La4Ni3PtO10 [P-1] (-3% biaxial strain in the (001) plane, other dimensions held) was studied in r2SCAN, where its max. atomic spin moment ms equals 1.607 μB, its E(ε) − E(0) equals 26.99 meV per atom and its avg. in-plane stress (+ = tension) equals -12.12 GPa.

A (001)-oriented surface of Cs4RuO4 (cesium ruthenium oxide) [I4/m, No. 87] (11.8 Å film) was studied in r2SCAN (remark: not the ground state), where its max. atomic spin moment ms equals 1.176 μB.

Within r2SCAN, RbRuO2 (rubidium ruthenium oxide) [C2/c, No. 15] (at 1.5 GPa) is found to have a max. atomic spin moment ms of 0.654 μB.

Within r2SCAN+rVV10, FeMoS4Cl [P4/nmm] is found to have a max. atomic spin moment ms of 3.623 μB.

Zr2TiVS8 (zirconium titanium vanadium sulfide) [P-3m1, No. 164] (at 2 GPa) was studied in BEEF-vdW, where its max. atomic spin moment ms equals 1.168 μB.

V4CdO10 (vanadium cadmium oxide) [Amm2, No. 38] was studied in HSE06, where its max. atomic spin moment ms equals 0.770 μB.

In experiments on NiMoO4 (C2/m), the ordered moment is 1.45 μB (for Ni, 1.5 K, neutron powder diffraction). Within vdW-DF-cx, α-NiMoO4 [C2/m] is found to have a max. atomic spin moment ms of 1.511 μB.

Within r2SCAN+D3(BJ), C4H8CuN2O4 [P2_1/c, No. 14] (at 2 GPa) is found to have a max. atomic spin moment ms of 0.671 μB.

Within HSE06, FeAgClBr3 [P1, No. 1] is found to have a max. atomic spin moment ms of 3.939 μB.

VPt2Al intermetallic [Fm-3m, No. 225] (on the lattice of VNi2Al) was studied in PBEsol (remark: doubtful: two programs disagree under PBEsol), where its max. atomic spin moment ms equals 0.028 μB.

alpha-AuO2F6 (at 2 GPa) was studied in r2SCAN+D3(BJ)-ATM, where its max. atomic spin moment ms equals 0.336 μB.

Within r2SCAN+rVV10, CsCrTe2 (cesium chromium telluride) [R-3m, No. 166] is found to have a max. atomic spin moment ms of 3.416 μB.

Within r2SCAN, MnHfF6 (manganese hafnium fluoride) [R-3, No. 148] is found to have a max. atomic spin moment ms of 4.535 μB.

Measurements on NiMnLa2O6 (double perovskite) find an ordered moment of 3 μB (ceramic, for Mn, neutron diffraction). Within r2SCAN, rhombohedral NiMnLa2O6 [R-3, No. 148] is found to have a max. atomic spin moment ms of 2.770 μB.

ZnLa2VO6 [R-3] was studied in MS-PBEl, where its max. atomic spin moment ms equals 0.937 μB.

NiPtF6 [R-3] was studied in optB86b-vdW, where its max. atomic spin moment ms equals 1.610 μB.

CrSCl [Pmmn, No. 59] was studied in HSEsol, where its max. atomic spin moment ms equals 3.021 μB.

Within r2SCAN, rhombohedral perovskite AlPrO3 is found to have a max. atomic spin moment ms of 1.845 μB.

NiPbF6 [R-3] was studied in BEEF-vdW, where its max. atomic spin moment ms equals 1.676 μB.

Li3RhO4 (lithium rhodium oxide) [Cmmm, No. 65] was studied in r2SCAN (remark: not the ground state), where its max. atomic spin moment ms equals 0.934 μB.

Within HSE06, Mn3GaVSe8 (manganese gallium vanadium selenide) [R3m, No. 160] (+1% biaxial strain in the (0001) plane) (remark: doubtful) is found to have a max. atomic spin moment ms of 3.548 μB.

Within r2SCAN, SrCaMnSe3 [Cmcm] (remark: not the ground state) is found to have a max. atomic spin moment ms of 4.327 μB.

Mn2Cd3SeTe4 [I-4m2, No. 119] (on the lattice of Cd3Zn2SeTe4) was studied in CAM-B3LYP, where its max. atomic spin moment ms equals 4.590 μB.

YMn2O6 (yttrium manganese oxide) [P-31m, No. 162] was studied in PBEsol+SOC, where its max. atomic spin moment ms equals 2.389 μB and its highest atom-resolved orbital moment mL in absolute value equals 0.024 μB.